Simulation summary

[r²SCAN+rVV10] Ba4CeS6 (space group R-3c): energy above hull = 0.0 meV/atom, cohesive energy = 5.25 eV/atom, density = 4.48 g/cm³
[r2SCAN meta-GGA] MgCu4Zn (space group F-43m): elastic constant (C11) = 150 GPa, elastic constant (C12) = 98.2 GPa, elastic constant (C44) = 46.3 GPa
[DFT-LDA] V2W4C3N3 (space group P3m1): formation energy = -0.60 eV/atom
[r²SCAN+rVV10 with HSE06 band edges] ML TiS3 contacted by Cu(100) (remark: the sheet didn't stay whole; this method failed a lab check: a barrier's change between two contacts, against spectra): electron barrier = 0.304 eV, hole barrier = 0.811 eV
[r2SCAN meta-GGA] Pd15AgBi4 (space group P4/mmm): states at the Fermi level per eV per atom of its element (Pd 4d) = 0.24, states at the Fermi level per eV per atom of its element (Ag 4d) = 0.048, states at the Fermi level per eV per atom of its element (Bi 6s) = 0.028, states at the Fermi level per eV per atom of its element (Bi 6p) = 0.39
[r²SCAN+rVV10 with HSE06 band edges] Nb3SBr7 (space group P3m1), Nb vacancy, in the growth that favours it most (remark: further charges may be stable): formation energy with Fermi level at valence band top (charge -1) = 2.73 eV, formation energy with Fermi level at valence band top (charge -2) = 4.32 eV
[HSE06 hybrid DFT] Rh2ZnSn4 (space group R-3m) (remark: doubtful: it includes the strain energy of another functional's geometry): formation energy = -0.43 eV/atom
[r2SCAN meta-GGA] CuSbF6 (space group P-31c): mean Bader charge (Cu) = 1.07 e, mean Bader charge (Sb) = 3.23 e, mean Bader charge (F) = -0.72 e
[r²SCAN+U] CrNb2O6 (space group C2/m): hole mass (along b) = 13 m_e, hole mass (along a) = 30 m_e
[r²SCAN+rVV10] CoPd2Te6 (space group C2/m): unscreened plasma energy of free electrons = 3.89 eV, least unscreened plasma energy over polarisations = 3.17 eV, lowest plasmon = 18.10 eV, plasmonic quality −ε1/ε2 at 633 nm = 0.38, sunlight absorbed by an opaque piece = 35 %, daylight through a 10 nm film = 21 %
[HSE06 hybrid DFT] zircon-type ScVO4, V 2p3/2 XPS peak: binding energy from the valence band top = 514.01 eV
[r2SCAN meta-GGA] Ni2IrPdSi2 (space group P4mm): states at Fermi level with spin-orbit coupling = 0.36 per eV per atom
[r2SCAN meta-GGA] Ba2Sb2O7 (space group Imma): shear modulus = 76.3 GPa, Young's modulus = 193 GPa, Poisson ratio = 0.27, density = 6.42 g/cm³, hydrostatic bulk modulus = 139 GPa, universal anisotropy index = 0.21
[r2SCAN meta-GGA] Sc2Au8Al (space group Immm): electrons per atom (filled shells, Sc 3d) = 1.9, band centre from the Fermi level (filled shells, Sc 3d) = -2.86 eV, electrons per atom (filled shells, Au 5d) = 9.7, band centre from the Fermi level (filled shells, Au 5d) = -4.92 eV, electrons per atom (filled shells, Al 3p) = 2.6, band centre from the Fermi level (filled shells, Al 3p) = -4.32 eV
[r²SCAN with HSE06 band edges] RhSbSe (space group P213), N on Se's site, in the growth that favours it most: formation energy with Fermi level in mid gap = 3.93 eV
[r2SCAN meta-GGA] IrPtCu2 (space group R-3m): interband ε2 (0.5 eV) = 78, interband ε2 (0.75 eV) = 56, interband ε2 (1 eV) = 43, interband ε2 (1.25 eV) = 32, interband ε2 (1.5 eV) = 28, interband ε2 (2 eV) = 19
[r2SCAN meta-GGA] Hf4InSn (space group Cmmm) (remark: elastically unstable): elastic constant (C44) = 99.9 GPa, elastic constant (C55) = -17.2 GPa, elastic constant (C66) = 98.8 GPa
[SG4] NiHg8 (space group I4/mmm): density of states within about 0.2 eV of the Fermi level = 0.504 states/eV per atom
[MACE-MPA-0 (machine-learned potential)] InCrO2 (space group R-3m): elastic constant C44 = 28.05 GPa, Poisson's ratio (Hill average) = 0.294, longitudinal speed of sound in a polycrystal = 5.810 km/s, transverse speed of sound in a polycrystal = 3.140 km/s, elastic Debye temperature = 438.7 K
[r2SCAN meta-GGA] CuAuGa2Al2 (space group P4mm): density = 7.39 g/cm³, energy above competing phases = 27 meV/atom, cohesive energy = 3.62 eV/atom, states at Fermi level = 0.26 per eV per atom
[r2SCAN meta-GGA] MnNi4Sn (space group C2/m): formation energy = -0.12 eV/atom
[r2SCAN meta-GGA] Ba4Pt3Ga (space group Pmm2): unscreened plasma energy of free electrons = 2.59 eV, least unscreened plasma energy over polarisations = 1.56 eV, lowest plasmon = 6.88 eV, sunlight absorbed by an opaque piece = 54 %, daylight through a 10 nm film = 35 %, width of hyperbolic range = 0.00 eV
[r²SCAN+U+rVV10 and HSE06] Co(AsF6)2 (space group P-1): static dielectric constant = 4.3
[HSE06 hybrid DFT] Nb3Br8 (space group P-3m1): calculated band gap = 1.15 eV [experimental value: Nb3Br8 (layer-dimerized low-temperature phase, R-3m): optical gap = 0.37 eV (single crystal, FTIR transmission spectroscopy)]